With r2SCAN+rVV10, we obtain for a (010)-oriented In2NaS3 surface (Immm) an E_surf of 0.42 J m⁻². Calculations on S11Ta2Tl4 (P-1) with r2SCANh yield a lattice parameter along the a axis of 8.007 Å, a lattice parameter b of 9.040 Å, a c-axis lattice parameter of 13.316 Å, a lattice angle α of 72.17 deg, an interaxial angle β of 88.99 deg and a unit-cell parameter γ of 85.06 deg. Calculations on AlCoRuSi (Pmmm) with DFT (r2SCAN) yield a bulk modulus K of 236 GPa. Calculations on Au3H3La3P2Sb (R3) with hybrid DFT (HSE06) yield a lowest zone-center optical phonon frequency (negative if imaginary) of 55.14 1/cm. With r2SCAN with HSE06 band edges, we obtain for interstitial Au in cubic Y2O3 (Ia-3) (in the growth that favours it most) (remark: further charges may be stable) a formation energy ΔE_f with the Fermi level at the center of the bandgap of 4.68 eV. Calculations on TeS2 (tellurium disulfide) (P-3m1) with hybrid DFT (HSE06) yield a calculated minimum direct band gap of 0.84 eV, a calculated E_g^SOC of 0.57 eV and a calculated smallest same-k valence-to-conduction gap with SOC of 0.72 eV. With DFT (r2SCAN), we obtain for Ag5Mg4Y (P4/mmm) a bulk modulus K of 69 GPa. With r2SCAN with HSE06 band edges, we obtain for antisite copper on the magnesium sublattice (Cu(Mg)) in CuMgO4V (Cmcm) (growth conditions giving the lowest defect formation energy) a defect formation energy of the +1 charge state for E_F at the valence band edge of 0.34 eV, a defect formation energy of the 0 charge state for E_F at the valence band edge of 0.17 eV and a defect formation energy of the -1 charge state for E_F at the valence band edge of 1.49 eV. With DFT (r2SCAN), we obtain for Ca2Mn2NP2 (C2/m) an E_form of -1.07 eV atom⁻¹. Calculations on Ba2Zn3 (C2/m) with DFT (PBEsol) yield a mean density of states in a window of roughly ±0.4 eV centred on E_F of 0.685 states/eV per atom. Calculations on Ba3(CN2)2 (Immm) with DFT (r2SCAN) yield a ρλ figure of merit along the worst transport axis of 190 ×10⁻¹⁶ Ω m². With DFT (r2SCAN), we obtain for YZn4 (I4/mmm) an average Bader volume of Y of 16.7 Å3 and an average Bader volume of Zn of 17.9 Å3. With DFT (r2SCAN), we obtain for Mn5Si2V (R-3m) an optical absorption per unit volume of a small spherical particle in water between 400 and 700 nm of 6.3 μm²/μm³ and an optical absorption per unit volume of a small spherical particle in water between 700 and 1350 nm of 2.9 μm²/μm³. With r2SCAN with HSE06 band edges, we obtain for a missing tellurium atom (VTe) in O9Ta2Te2 (P2_1/c) (atomic position 4e: 0.13, 0.64, 0.82) a transition level ε(2+/+) measured from the VBM of 0.91 eV, a transition level ε(2+/+) measured down from the CBM of 3.76 eV, a transition level ε(+/0) measured from the VBM of 1.61 eV, a transition level ε(+/0) measured down from the CBM of 3.06 eV, a transition level ε(0/4-) measured from the VBM of 2.24 eV and a transition level ε(0/4-) measured down from the CBM of 2.43 eV. With PBEsol on HSE06 bands+SOC, we obtain for holes in zinc-blende MgSe (F-43m) a charge-carrier drift mobility μ at a temperature of 300 K of 17 cm²/Vs, a weighted mobility (T = 300 K) of 54 cm²/Vs, a diffusivity at 300 K of 0.44 cm²/s, a momentum relaxation time at 300 K of 13 fs, a percent of resistivity from LA and TA phonons (rounded to the nearest 5%) of 20 and a conductivity mass (300 K) of 1.4 mₑ. Calculations on C12H24B2F8GdNa5O21 (R32) with r2SCAN+rVV10 yield an average Bader volume of Na of 8.1 Å3, an average Bader volume of Gd of 13.3 Å3, an average Bader volume of H of 4.1 Å3, an average Bader volume of B of 1.0 Å3, an average Bader volume of C of 6.3 Å3 and an average Bader volume of O of 16.0 Å3. With DD-RSH-CAM, we obtain for a missing phosphorus atom (VP) in GaIn7P8 (F-43m) (atomic position 16e: 0.88, 0.88, 0.88) a transition level ε(+/0) measured from the VBM of 1.13 eV, a transition level ε(+/0) measured down from the CBM of 0.33 eV, a transition level ε(0/-) measured from the VBM of 1.17 eV and a transition level ε(0/-) measured down from the CBM of 0.29 eV. With r2SCAN+rVV10, we obtain for Br8K2NpSr (P2/m) an electron DOS effective mass of 8.0 mₑ, an electron effective density of states (Nc) at 300 K of 5.6e+20 per cm³, a separation between the lowest conduction band and the next one of the same spin of 0.00 eV, an energy distance to the bottom of the conduction band of opposite spin of 0.63 eV, an effective mass (holes) of 21 mₑ and an effective hole mass for density of states calculations of 10 mₑ. When CsIO3 (R3m) is measured, a = 6.605 Å. Calculations on CsIO3 (cesium iodate) (R3m) with vdW-DF-cx yield a lattice parameter along the a axis of 6.525 Å and a c-axis lattice parameter of 8.020 Å. With r2SCAN with HSE06 band edges, we obtain for P vacancy in Cd2GeP4 (Pnma) (site 4c at 0.1 0.25 0.96, in the growth that favours it most) a formation energy ΔE_f with the Fermi level at the center of the bandgap of 1.53 eV. With r2SCAN and r2SCAN+rVV10, we obtain for FGaSe (Pnnm) an ion-clamped dielectric constant of 4.60, an ε_0 − ε_∞ of 4.96, a refractive index n of 2.15, a Δn of 0.463, a sub-bandgap reflectance of 0.133 and an α_e of 7.48 Å³ per formula unit. Calculations on GeRu4SnTi2 (P4/mmm) with DFT (r2SCAN) yield a mean atomic volume of 14.5 Å³ per atom. Calculations on a neutral W vacancy (next to 3 Ti and 11 W) in TiW6 (R-3m) (28-atom cell, Ti-rich) with DFT (PBEsol) yield an E_f of 4.75 eV. With DFT (r2SCAN), we obtain for Al3FePd2Ti3 (P-62m) a ρλ figure of merit along the worst transport axis of 46.7 ×10⁻¹⁶ Ω m² and a transport spin polarization of -4 %. With DFT (r2SCAN), we obtain for MgHg2Se3 (Cm) a mean atomic volume of 28.4 Å³ per atom. Calculations on Pd3Zn7 (C2/m) with DFT (r2SCAN) yield a mean atomic volume of 13.9 Å³ per atom. With DFT (r2SCAN), we obtain for BaCoGe2 (Cmcm) (remark: metallic, and in good metals electrons carry most of the heat) a bulk-to-shear modulus ratio of 1.67, a longitudinal wave velocity of 4.04 km/s, a transverse sound velocity of 2.33 km/s, an average elastic wave velocity v_m of 2.58 km/s, a Debye temperature T_D of 273 K and a minimum lattice thermal conductivity of 0.61 W/(m·K). Calculations on Hf3VCo2Ge3 (Amm2) with SevenNet-0 (machine-learned potential) yield a bulk modulus K of 164 GPa. Calculations on F6FeGa (R-3) with r2SCAN+U yield a 2p orbital population per F atom (occupied states) of 5.7 and a F 2p-band center vs. VBM (occupied states) of -2.04 eV. With DFT (r2SCAN), we obtain for IrNiRh (Imm2) a modulus of rigidity (G) of 145 GPa, a Young's modulus of elasticity of 374 GPa, a Poisson's ratio ν of 0.29, a theoretical density of 15.2 g cm⁻³, an inverse volume compressibility of 297 GPa and a universal anisotropic index of 0.39. With DFT (r2SCAN), we obtain for a (010)-oriented CdS2Zn surface (Cm) (CdS2Zn-terminated, with CdS2Zn beneath) a displacement of surface cadmium atoms away from the middle of the slab of -0.36 Å and a displacement of surface zinc atoms away from the middle of the slab of -0.51 Å. With hybrid DFT (HSE06), we obtain for C7H8ClN3O4 (Cc) a calculated E_g of 3.10 eV.